compound; symmetry; case; expt.; method; remark; result
Mg2HgF6; P-31m, No. 162; -; -; DFT (r2SCAN); -; "shear modulus 28 GPa; Young's modulus 75 GPa"
zinc-blende InP; F-43m; -1% biaxial strain in the (111) plane; unstrained InP (zinc blende, F-43m): band gap 1.34 eV (300 K); GW (G0W0@PBE); -; calculated band gap 1.33 eV
MnV3O(OH)10·H2O; P1, No. 1; -; -; r²SCAN+U+rVV10; -; energy of formation -1.57 eV/atom
Os4Be2Si3; Amm2, No. 38; -; -; DFT (r2SCAN); -; "density 13.52 g/cm³; energy above competing phases 45 meV/atom; cohesive energy 6.39 eV/atom; states at Fermi level 0.35 per eV per atom"
Fe2PtPd; I4/mmm; -; -; DFT-PBE; -; net moment 1.66 μB/atom
LiCu3TiS4; P-43m, No. 215; -; band gap 2.23 eV (powder, diffuse reflectance); DD-r²SCANH with spin-orbit coupling; -; calculated band gap 2.74 eV
cubic ZrC; -; strained +3.38% in shear between [110] and [001]; -; DFT-PBEsol; -; calculated band gap 0.00 eV
ordered In0.25Ga0.75Se0.75S0.25; P3m1, No. 156; In-site Cd, 1 in every 4, with +2% equibiaxial strain parallel to (0001) in the ordered crystal's frame; -; PBE+D3; doubtful; "net spin moment of the cell 0.197 μB; largest spin moment on one atom 0.031 μB"
h-ScN; P6_3/mmc, No. 194; -; ScN (Fm-3m): volume 10.94 Å³/atom (diffraction); PET-OMAD-S (machine-learned potential); -; volume 13.1 Å³/atom
zinc blende CuI; -; -; hole mass 1.4 m_e (γ); rSCAN; -; hole mass (harmonic mean over directions) 0.507 m_e
hexagonal Co2P; -; -; -; DFT-PBE; -; calculated band gap 0.00 eV
CoAuSe2Br4; C2, No. 5; -; -; r²SCAN+rVV10; -; volume 26.0 Å³/atom
ZrTaGe2; R-3m, No. 166; -; -; PET-OMAD-S (machine-learned potential); -; energy of formation -0.45 eV/atom
Ta3WC4; P3m1; -; -; DFT (r2SCAN); -; volume 11.0 Å³/atom
ThPaC2; I4_1/amd, No. 141; -; -; DFT (r2SCAN); -; net moment 0.00 μB/atom
Pb2NiPoO6; C2/m, No. 12; -; -; r²SCAN+U; -; volume 13.5 Å³/atom
NbGeSb; P4/nmm, No. 129; -; -; phonons alone in PBEsol, at 300 K; -; mean free path of electrons at 300 K 13.3 nm
ZrTaC2; P4/nmm, No. 129; -; -; DFT-PBEsol; -; volume 11.8 Å³/atom
NbO2; P2_1/c, No. 14; -; -; r²SCAN+rVV10; without LO-TO splitting; top optical phonon 773 cm-1
CsPt2Se3; R-3m, No. 166; -; -; r²SCAN+rVV10; -; net moment 0.00 μB/atom
Sn3PbSi; R3m; on the lattice of Sn3GeSi; -; vdW-DF-cx; -; density of states within about 0.2 eV of the Fermi level 0.109 states/eV per atom
RhIrPt7B; R3m, No. 160; -; -; DFT (r2SCAN); -; "density 19.54 g/cm³; cohesive energy 5.93 eV/atom; states at Fermi level 1.50 per eV per atom"
RbSb2; C2/m, No. 12; -; -; r²SCAN+rVV10; -; "density 4.55 g/cm³; energy above competing phases -21 meV/atom; cohesive energy 2.54 eV/atom"
Al2NP; R-3m, No. 166; -; -; DFT-PBEsol; -; "lowest optical phonon at the zone centre (negative if imaginary) 218.5 cm⁻¹; resistivity from phonons at 300 K (in the basal plane) 24.45 μΩ cm; resistivity from phonons at 300 K (along c) 33.87 μΩ cm; electron-phonon coupling constant λ 0.864; electrons' mean free path at 300 K 5.569 nm"
Ca2Pb4Se3Br6; P-3m1, No. 164; -; -; r²SCAN+rVV10; -; "density-of-states mass of the electrons 0.45 mₑ; electron mass in the lightest direction 0.21 mₑ; electrons' distance to the next band at their edge 0.81 eV; density-of-states mass of the holes 0.61 mₑ; hole mass in the lightest direction 0.33 mₑ; holes' distance to the next band at their edge 0.63 eV"
C14 SrMg2; -; -; -; PET-OMAD-S (machine-learned potential); -; "shear modulus (Hill average) 12.63 GPa; Young's modulus (Hill average) 32.32 GPa; elastic constant C11 42.11 GPa; elastic constant C12 16.99 GPa; elastic constant C13 14.35 GPa; elastic constant C33 44.44 GPa"
CaP; Fm-3m, No. 225; -; -; DFT-PBEsol; -; "density 2.46 g/cm³; states at Fermi level 1.40 per eV per atom"
rhombohedral LaAlO3; R-3c, No. 167; at a pressure of 12 GPa; -; DFT-PBEsol; doubtful: the differences between the cells may be largely numerical noise or rounding; lowest optical phonon at the zone centre (negative if imaginary) 27.89 cm⁻¹
RaSrHfO4; C2/m, No. 12; -; -; DFT (r2SCAN); -; "density 8.00 g/cm³; energy above competing phases 56 meV/atom; cohesive energy 6.34 eV/atom"
TaCo2Ag; P4/mmm, No. 123; -; -; DFT-PBEsol; -; bulk modulus 232 GPa
Pt2Xe3F14; P-1; -; -; r²SCAN+D4; -; "density 4.73 g/cm³; energy above competing phases 7 meV/atom"
rutile IrO2; -; at a pressure of 6 GPa; IrO2 (rutile, P42/mnm) at ambient pressure: resistivity 49 μΩ cm (300 K); DFT-PBEsol; -; phonon-limited resistivity at 300 K 7.5 μΩ cm